With HSE06, we obtain for K2BaSiTe4 in I-42m a calculated band gap of 1.8 eV. With r²SCAN+U, we obtain for MgCo4O8 in C2/m an energy above hull of 97 meV/atom and a density of 4.91 g/cm³. With LDA, we obtain for Sn3Si2Ge in Imm2 (-0.5% biaxial strain in the (001) plane) a lowest optical phonon at the zone centre (negative if imaginary) of 63.43 cm⁻¹. With HSE06, we obtain for lutetium at the tantalum position in TaTe4 in C2/c (1 in 6) a calculated gap between filled and empty levels of 0.000 eV. Calculations on ordered Si0.5Sn0.5 in P63mc (-0.5% biaxial strain in the (0001) plane) with MACE-MPA-0 (machine-learned potential) yield a lowest optical phonon at the zone centre (negative if imaginary) of 34.47 cm⁻¹. With r²SCAN+rVV10, we obtain for IrAsBr2 in P3m1 a mean Bader basin volume (Ir) of 18.9 Å³, a mean Bader basin volume (As) of 16.4 Å³ and a mean Bader basin volume (Br) of 30.0 Å³. Calculations on Hf5VC6 in C2/m with OFR2 yield a calculated band gap of 0.0 eV. Calculations on a film of Ba2ZrO4(110) on CaCd2Sb2(10-11) with r²SCAN+rVV10 yield a work of separation of 0.731 J/m², a shortest distance across of 2.17 Å and an interface dipole of -1.27 eV. With r2SCAN, we obtain for SrMgIn2 in Cmcm a mean Bader basin volume (Sr) of 21.6 Å³, a mean Bader basin volume (Mg) of 10.2 Å³ and a mean Bader basin volume (In) of 40.7 Å³. With G0W0@r²SCAN, we obtain for Mo2O in I41/amd a lifetime of electrons at 2 eV by G0W0 of 3.9 fs, an inelastic mean free path of electrons at 2 eV by G0W0 of 1.2 nm, an inelastic mean free path of electrons at 5 eV by G0W0 of 0.6 nm, a lifetime of holes at 2 eV by G0W0 of 5.0 fs and an inelastic mean free path of holes at 2 eV by G0W0 of 2.0 nm. With r²SCAN+U, we obtain for AmV2(P2O7)2 in P-1 a sizes of spin moments (with spin-orbit coupling, Am) of 5.79 μB and a net spin moment (with spin-orbit coupling) of 10.85 μB per formula unit. Calculations on the (100) surface of AlVSbO6 in P42nm (ending in 3 O over AlVSb) with r²SCAN+U yield a moment within spheres of topmost atoms (V) of 0.74 μB. Calculations on Mg8PtBi2 in C2/m with r2SCAN yield a states at Fermi level with spin-orbit coupling of 0.29 per eV per atom. Calculations on BaCu2S2 in I41/amd with r2SCAN yield a lowest optical phonon at the zone centre (negative if imaginary) of 31.49 cm⁻¹, a mean electronic relative permittivity of 5.364 and a long-wavelength refractive index (mean over directions) of 2.316. Calculations on Pd2CuAu3 in Cmmm with r2SCAN yield a states at Fermi level with spin-orbit coupling of 0.37 per eV per atom. Calculations on KTlGe2O6 in C2/c with r2SCAN yield a mean Bader charge (K) of 0.86 e, a mean Bader charge (Tl) of 1.72 e, a mean Bader charge (Ge) of 2.48 e and a mean Bader charge (O) of -1.26 e. With r2SCAN, we obtain for La2Ru2Zn15 in R-3m a calculated band gap of 0.0 eV. With r²SCAN with spin–orbit coupling, we obtain for Ti2MoCo6Ni3 in R3m a spin magnetisation of 0.33 T. With r²SCAN+rVV10, we obtain for the C6H8ClCuN2(100) surface in C2/c (2 H termination above H, from the bulk band edges) a surface ionization energy of 3.9 eV. With r2SCAN, we obtain for lanthanum at the yttrium position in amorphous Y2O3 (mean over sites) (remark: the same calculation in HSE06 failed its lab check; a learned potential made the glass) a transition level above valence band (+1/0) of 0.15 eV and a transition level above valence band (0/-1) of 3.92 eV. Calculations on K2Na4Be2O5 in P42/mnm with r²SCAN with HSE06 band edges (remark: only lower bounds) yield a p type limit above valence band of -0.21 eV and a n type limit below conduction band of 0.26 eV. With r²SCAN+rVV10, we obtain for Cu2HgSnTe3S in Cm (at 300 K) a lattice thermal conductivity within one 100 nm grain (a) of 1.3 W/(m K), a lattice thermal conductivity within one 100 nm grain (b) of 1.2 W/(m K) and a lattice thermal conductivity within one 100 nm grain (c) of 0.91 W/(m K). With HSE06, we obtain for CaTi4O8 in P-1 a calculated least direct gap of 1.70 eV. Experimentally, Ca2FeO3Cl (P4/nmm) has an ordered moment of 3.89 μB (for Fe, 4 K, neutron powder diffraction). With r²SCAN+U, we obtain for Ca2FeO3Cl in P4/nmm a largest spin moment within a sphere of 3.77 μB. With r2SCAN, we obtain for Ca2Pd3CuAs4 in P-4m2 a field gradient Vzz (Ca) of 0.72 ×10²¹ V/m², a field gradient's asymmetry (Ca) of 0.29, a quadrupole coupling size (Ca) of 0.713 MHz, a highest NQR line (Ca) of 0.152 MHz, a field gradient Vzz (Cu) of 0.32 ×10²¹ V/m² and a field gradient's asymmetry (Cu) of 0.00. In experiments on WN (P-6m2), the bulk modulus is 342 GPa (powder, hydrostatic volume compression). In experiments on WN (phase not stated), the Young's modulus is 390 GPa (single crystal) and the density is 15.94 g/cm³. Calculations on WN in Pm-3m with r2SCAN yield a shear modulus of 245 GPa, a Young's modulus of 603 GPa, a Poisson ratio of 0.23, a density of 14.3 g/cm³, a hydrostatic bulk modulus of 374 GPa and a universal anisotropy index of 0.46. With r²SCAN+U, we obtain for mullite-type Bi2Fe2Al2O9 a bulk over shear modulus of 1.97, a longitudinal sound speed of 5.34 km/s, a transverse sound speed of 2.94 km/s, a mean sound speed of 3.27 km/s, a Debye temperature of 418 K and a minimum lattice thermal conductivity of 1.1 W/(m K). With r2SCAN, we obtain for V2CP MAX phase a states at the Fermi level per eV per atom of its element (V 3d) of 0.72, a states at the Fermi level per eV per atom of its element (C 2p) of 0.072 and a states at the Fermi level per eV per atom of its element (P 3p) of 0.094. Calculations on the (0001) surface of Zr6RhBi2 in P-62m (ending in Zr3Bi2 over Zr3Rh) with r2SCAN yield a work function of 3.8 eV. With HSE06, we obtain for terbium at the germanium position in α-quartz GeO2 (remark: 4f levels left out) a transition level above valence band (+3/+2) of 1.07 eV, a transition level below conduction band (+3/+2) of 4.52 eV, a transition level above valence band (+2/+1) of 1.39 eV, a transition level below conduction band (+2/+1) of 4.20 eV, a transition level above valence band (+1/-1) of 1.95 eV and a transition level below conduction band (+1/-1) of 3.64 eV. Calculations on Ni2PdPtSi2 in P21/m (2 + 2 superlattice) with r2SCAN yield a density of states within about 0.4 eV of the Fermi level of 0.185 states/eV per atom. With r²SCAN+U, we obtain for Ra2YWO6 in R-3m a Curie Weiss temperature of 4.5 K.